When KYCd2Te4 [P-3m1] is calculated with r²SCAN+rVV10, the net spin moment is 0.00 μB/atom.

When monoclinic NaAlSi2N4 [P21, monoclinic] is calculated with r2SCAN, the V/N is 10.6 Å³/atom.

We ran r²SCAN, from the optical spectrum on tetragonal LiGe [I41/amd, tetragonal] and found that its free-carrier plasma energy is 4.87 eV.

When tetragonal PrPd4Ag5 [P4/mmm, tetragonal] is calculated with phonons alone in r²SCAN, at 300 K, the mean free path of conduction electrons at 300 K with the r2SCAN meta-GGA is 25.6 nm.

We ran PET-OMAD-S (machine-learned potential) on tetragonal Bi2O2Se (bismuth oxyselenide) [I4/mmm, tetragonal] ((001) biaxial strain, ε = +0.75%) and found that its average lattice thermal conductivity at 300 K is 1.926 W m⁻¹ K⁻¹, its phonon thermal conductivity κ_ph in the plane normal to c at 300 K is 2.319 W m⁻¹ K⁻¹, its c-axis component of the lattice thermal conductivity tensor at 300 K is 1.138 W m⁻¹ K⁻¹ and its average κ_L at 300 K (isotopically pure) is 1.933 W m⁻¹ K⁻¹. Experiment gives unstrained Bi2O2Se (I4/mmm) a thermal conductivity of 1 W/(m K) (polycrystal, 295 K, measured total). Experiment gives unstrained Bi2O2Se (I4/mmm) a thermal conductivity of 1.74 W/(m K) (single crystal, in the basal plane, 300 K, frequency-domain thermoreflectance) and a thermal conductivity of 0.92 W/(m K) (single crystal, along c, 300 K, frequency-domain thermoreflectance).

When hexagonal SrZrN2 [P63/mmc, hexagonal] is calculated with HSE06, the computed energy gap is 1.41 eV.

When rhombohedral Mg4CdTe5 [R3m, rhombohedral] is calculated with r2SCAN, the V/N is 34.1 Å³/atom.

We ran r2SCAN on orthorhombic ZrAsTe [Immm, orthorhombic] and found that its theoretical density is 6.74 g cm⁻³, its decomposition energy ΔE_d (compound minus competing phases) is -4 meV per atom, its crystal binding energy relative to isolated atoms is 4.63 eV atom⁻¹ and its density of states at the Fermi level is 0.12 per eV per atom.

We ran r²SCAN+rVV10 on hexagonal Lu4AgC2I [P-6m2, hexagonal] and found that its theoretical density is 10.00 g cm⁻³, its decomposition energy ΔE_d (compound minus competing phases) is 23 meV per atom, its crystal binding energy relative to isolated atoms is 5.46 eV atom⁻¹ and its density of states at the Fermi level is 0.34 per eV per atom.

When ScAgS2 [P3m1] is calculated with SCAN (remark: doubtful: it includes the strain energy of another functional's geometry), the formation energy from the elements is -1.46 eV atom⁻¹.

We ran PET-OMAD-S (machine-learned potential) on hexagonal HfTaN2 [P-6m2, hexagonal] and found that its min. optical phonon freq. at Γ (imag. as negative) is 113.9 cm⁻¹.

When ScPS4 [P-1] is calculated with r²SCAN+rVV10, the formation energy from the elements is -1.09 eV atom⁻¹.

When tetragonal Mn2SnO6 [P42/mnm, tetragonal] is calculated with r2SCAN, the theoretical density is 5.91 g cm⁻³, the decomposition energy ΔE_d (compound minus competing phases) is 51 meV per atom and the crystal binding energy relative to isolated atoms is 4.88 eV atom⁻¹.

We ran r²SCAN+rVV10 on orthorhombic CsTaS3 [P212121, orthorhombic] and found that its modulus of elasticity in shear is 12 GPa and its modulus of elasticity is 30 GPa.

When tetragonal NaBa2AgO4 [I4/mmm, tetragonal] is calculated with r²SCAN+rVV10, the net spin moment is 0.00 μB/atom.

We ran vdW-DF3-opt2 on orthorhombic ZrTeI [Pmmn, orthorhombic] and found that its formation energy from the elements is -0.93 eV atom⁻¹.

We ran r2SCAN on tetragonal KNaAg2Cl4 [P4/mmm, tetragonal] and found that its high-frequency dielectric constant is 3.36, its lowest optic-mode frequency ω_opt,min is 34 cm⁻¹, its highest phonon frequency at Γ with the non-analytical term correction is 286 cm⁻¹ and its vibrational frequency of silver moving in phase with its own copies is 44 cm⁻¹.

We ran PET-MAD-S 1.6 (machine-learned potential) on NiAs-type PtSb [P63/mmc] and found that its min. optical phonon freq. at Γ (imag. as negative) is 50.34 cm⁻¹.

When cubic WPtSi [F-43m, cubic] is calculated with PBEsol, the formation energy from the elements is 0.27 eV atom⁻¹.

We ran r2SCAN on tetragonal LiMgVO4 [I-4, tetragonal] and found that its theoretical density is 2.67 g cm⁻³, its decomposition energy ΔE_d (compound minus competing phases) is 100 meV per atom and its crystal binding energy relative to isolated atoms is 5.40 eV atom⁻¹.

We ran PBEsol on rhombohedral LiMoO3 [R3c, rhombohedral] (wavelength: 633, thickness: 10) and found that its lowest principal plasma energy is 4.46 eV, its ratio of the second-largest to the largest principal plasma energy is 0.88, its optical transmission window width above the lowest-energy plasmon is 1.02 eV, its R at 633 nm is 22 %, its −Re(ε)/Im(ε) at a wavelength of 633 nm is 0.07 and its L* is 35.

We ran PBEsol on rhombohedral InScN2 [R3m, rhombohedral] and found that its conduction-band effective mass is 0.20 m_0.

We ran PBEsol on hexagonal palladium monotelluride ((0001) biaxial strain, ε = -0.75%) and found that its (0001) out-of-plane strain is 0.783 %.

We ran PBEsol on wurtzite zinc selenide (at 2 GPa) and found that its harmonic mean of the directional hole effective masses is 0.267 m_0. Experimentally, ZnSe (zincblende, F-43m) at ambient pressure has a hole mass of 0.6 m_e (300 K).

When B2 cobalt aluminide (uniaxial [110] strain of +1.5%) is calculated with BLYP, the min. optical phonon freq. at Γ (imag. as negative) is 275.3 cm⁻¹.

We ran r²SCAN+rVV10 with independent particles and HSE06's gap on K5AuAs2 [P63/mmc] and found that its high-frequency dielectric constant ε_∞ in the independent-particle approximation is 6.10, its polarization anisotropy of the absorption onset is 0.08 eV and its absorption coefficient at 589 nm is 6.98 per μm.

When monoclinic CoFeO2(OH)2 [Pm, monoclinic] is calculated with r²SCAN+rVV10, the theoretical density is 4.98 g cm⁻³, the decomposition energy ΔE_d (compound minus competing phases) is 33 meV per atom and the crystal binding energy relative to isolated atoms is 4.60 eV atom⁻¹.

When orthorhombic HfTi2N3Br3 [Pmmn, orthorhombic] (gap: HSE06, wavelength: 589, thickness: 500) is calculated with r²SCAN+D3 with independent particles and HSE06's gap, at 589 nm, the RI at 589 nm is 2.80 and the optical birefringence at 589 nm is 0.708.

When rhombohedral Ni2Ga5 [R-3m, rhombohedral] (without spin polarization) is calculated with r2SCAN, the formation energy from the elements is -0.22 eV atom⁻¹.

When tetragonal La2Ir3Si3 [I-4m2, tetragonal] is calculated with PBE, the incompressibility is 144 GPa.

When chalcopyrite-type LiPN2 is calculated with HSE06, the V/N is 9.2 Å³/atom. Experiment gives it a volume of 9.31 Å³/atom (diffraction).

When hexagonal TaNb2CN2 [P-6m2, hexagonal] is calculated with PBE, the V/N is 11.1 Å³/atom.